{"formula": "Mn₂La₂O₃S₂", "sg": "I4/mmm, no. 139", "xc": "TASK", "magnetization M [μB/atom]": 0.00}
{"formula": "Al₃Pd₂U", "sg": "P6/mmm, no. 191", "xc": "r2SCAN meta-GGA", "magnetization M [μB/atom]": 0.00}
{"formula": "HfMnSr₂O₆", "sg": "Fm3̄m, no. 225", "xc": "r2SCAN+U", "magnetization M [μB/atom]": 0.00}
{"formula": "1T-manganese diselenide", "case": "(0001) in-plane biaxial strain of +2.25%", "lab value": "MnSe2 (P-3m1): saturation moment per atom 1.3 μB (monolayer, film, approximate, MBE-grown on GaSe-seeded GaAs)", "xc": "MS-PBEl", "magnetization M [μB/atom]": 1.01}
{"formula": "CrSrLi₂O₄", "sg": "I4̄2m, no. 121", "xc": "r2SCAN meta-GGA", "magnetization M [μB/atom]": 0.25}
{"formula": "CdNa₂Br₄", "sg": "Pbam, no. 55", "xc": "r2SCAN+rVV10", "magnetization M [μB/atom]": 0.00}
{"formula": "UHTeI", "sg": "R3m, no. 160", "xc": "r2SCAN+rVV10", "magnetization M [μB/atom]": 0.00}
{"formula": "Al₈Fe₉Sc₂", "sg": "R3̄m, no. 166", "xc": "r2SCAN meta-GGA", "magnetization M [μB/atom]": 0.88}
{"formula": "PuScRb₂Te₄", "sg": "P2/m, no. 10", "xc": "r2SCAN+rVV10", "magnetization M [μB/atom]": 0.00}
{"formula": "MnLa₂BaS₅", "sg": "I4/mcm, no. 140", "xc": "r2SCAN meta-GGA", "magnetization M [μB/atom]": 0.00}
{"formula": "ilmenite NiTiO3", "sg": "R-3", "case": "at 12 GPa", "lab value": "NiTiO3 (R-3) at ambient pressure: saturation moment per atom 0.446 μB (in a saturating field, 1.5 K, pulsed-field magnetisation)", "xc": "GGA-PBEsol", "magnetization M [μB/atom]": 0.40}
{"formula": "C6O2F4", "sg": "P21/c", "xc": "r2SCAN+rVV10", "magnetization M [μB/atom]": 0.00}
{"formula": "TbCoSi3", "sg": "I4mm", "xc": "r2SCAN meta-GGA", "remark": "4f moments left out", "magnetization M [μB/atom]": 0.00}
{"formula": "MnGeO₄", "sg": "I4₁md, no. 109", "xc": "r2SCAN+U", "magnetization M [μB/atom]": 0.00}
{"formula": "ilmenite-type CaPbO3", "sg": "R-3", "xc": "r2SCAN meta-GGA", "magnetization M [μB/atom]": 0.00}
{"formula": "PaYNa₂Te₄", "sg": "P2/m, no. 10", "xc": "r2SCAN+rVV10", "magnetization M [μB/atom]": 0.00}
{"formula": "Co3Pt2Cu", "sg": "C2/m", "case": "-2.25% biaxial strain in the (001) plane", "xc": "GGA-PBEsol", "magnetization M [μB/atom]": 0.95}
{"formula": "Ag2PdGaF6", "sg": "P-1", "xc": "r2SCAN meta-GGA", "magnetization M [μB/atom]": 0.00}
{"formula": "Ag₂Mn₂AsS₆", "sg": "C2/m, no. 12", "case": "C2/m atomic arrangement with 67% mixed pairs", "xc": "GGA-PBEsol", "remark": "not the ground state", "magnetization M [μB/atom]": 0.29}
{"formula": "Rh₅CrMg₂B₂", "sg": "P4/mbm, no. 127", "xc": "r2SCAN meta-GGA", "magnetization M [μB/atom]": 0.00}
{"formula": "Mg₂Y₂BaC₃", "sg": "P1̄, no. 2", "xc": "r2SCAN meta-GGA", "remark": "the magnetic order is undecided", "magnetization M [μB/atom]": 0.01}
{"formula": "Cu₃V", "sg": "P6₃/mmc, no. 194", "xc": "PBEsol+SOC", "magnetization M [μB/atom]": 0.00}
{"formula": "Fe2CoGe", "sg": "F-43m", "case": "-1% biaxial strain in the (110) plane", "lab value": "unstrained Fe2CoGe (F-43m): saturation moment per atom 1.35 μB (polycrystal, 5 K, SQUID magnetometry at 5 T)", "xc": "GGA-PBEsol", "magnetization M [μB/atom]": 1.24}
{"formula": "ScSiH", "sg": "Cmcm", "xc": "r2SCAN meta-GGA", "magnetization M [μB/atom]": 0.00}
{"formula": "silver chromium thiophosphate (AgCrP₂S₆)", "sg": "P2/c, no. 13", "case": "-1.2% axial strain in the [001] direction", "xc": "HSE06 hybrid DFT", "remark": "not the ground state", "magnetization M [μB/atom]": 0.30}
{"formula": "Nb₂Cr₃Fe₃Li₄O₁₆", "sg": "Cm, no. 8", "xc": "r2SCAN+U", "magnetization M [μB/atom]": 0.29}
{"formula": "B2 RhY", "xc": "r2SCAN+rVV10", "magnetization M [μB/atom]": 0.00}
{"formula": "MnCoZn", "sg": "I4mm", "xc": "r2SCAN meta-GGA", "magnetization M [μB/atom]": 1.59}
{"formula": "Rh3Co2", "sg": "Cmmm", "xc": "BEEF-vdW", "magnetization M [μB/atom]": 1.06}
{"formula": "Ti₂Ca₂BaO₇", "sg": "I4/mmm, no. 139", "xc": "r2SCAN meta-GGA", "magnetization M [μB/atom]": 0.00}
{"formula": "CsTmTe₂", "sg": "R3̄m, no. 166", "case": "at the lattice parameters of TmTlTe₂", "xc": "HSE06 hybrid DFT", "magnetization M [μB/atom]": 0.50}
{"formula": "Co₃Fe₃Si₂", "sg": "R3m, no. 160", "lab value": "Fe1.5Co1.5Si (alloy, Fm-3m): saturation moment per atom 1.405 μB (1.8 K, SQUID magnetometry)", "xc": "r2SCAN meta-GGA", "magnetization M [μB/atom]": 1.38}